Formula & Symmetry & Case & Theory & Remark & Result & measured \\
\hline
BaInSiF & P4/nmm & - & PBEsol & without LO-TO splitting & highest zone-center phonon 280 cm⁻¹ & - \\
K4CoO4 & P42/nmc & - & r2SCAN+U & - & nearest neighbours (Co–O) 1.81 Å; nearest neighbours (K–O) 2.73 Å & - \\
C8H6O2 & P21/c & - & r2SCAN+rVV10 & - & volume 9.3 Å³ per atom & - \\
K4Si23 & Pm-3n & - & HSEsol & - & volume 19.8 Å³ per atom & volume = 20.24 Å³/atom (diffraction) \\
Ca2InRuO6 & P21/c & - & r²SCAN & - & distance to the next valence band of its spin 0.12 eV & - \\
TaW4Cr & P4/mmm & - & r²SCAN & - & quadrupole coupling size (Cr) 6.63 MHz; highest NQR line (Cr) 3.31 MHz & - \\
zinc-blende CdS & F-43m & - & r2SCAN with spin-orbit coupling & - & valley splitting of the valence edge in r2SCAN 0.000 meV & - \\
TaWNb2P4 & Fmm2 & - & PET-OMat-S (machine-learned potential) & - & lowest optical phonon at the zone centre (negative if imaginary) 123.4 cm⁻¹ & - \\
La2Pd4Sb3P & P-4m2 & - & r²SCAN & - & electrons per atom (filled shells, Sb 5s) 1.5; band centre from the Fermi level (filled shells, Sb 5s) -10.02 eV; electrons per atom (filled shells, Sb 5p) 3.4; band centre from the Fermi level (filled shells, Sb 5p) -3.54 eV; electrons per atom (filled shells, P 3p) 3.6; band centre from the Fermi level (filled shells, P 3p) -3.76 eV & - \\
a-Tm0.9Ta0.1O1.6 on GaN & - & - & r2SCAN with hybrid band edges & a learned potential made the glass; 4f levels left out & hole barrier 1.161 eV & - \\
SrMg2O3 & Immm & at 300 K & r²SCAN & - & lattice thermal conductivity 11 W/(m K); isotopically pure lattice thermal conductivity 11 W/(m K); lattice thermal conductivity in 100 nm grains 7.4 W/(m K); lattice thermal diffusivity 4.2 mm²/s; isochoric heat capacity 2.66 MJ/(m³ K); heat capacity weighted anharmonic linewidth percent of frequency 1.9 & - \\
KLi2CuO2 & I4/mmm & - & SOGGA & - & formation energy -1.25 eV per atom & - \\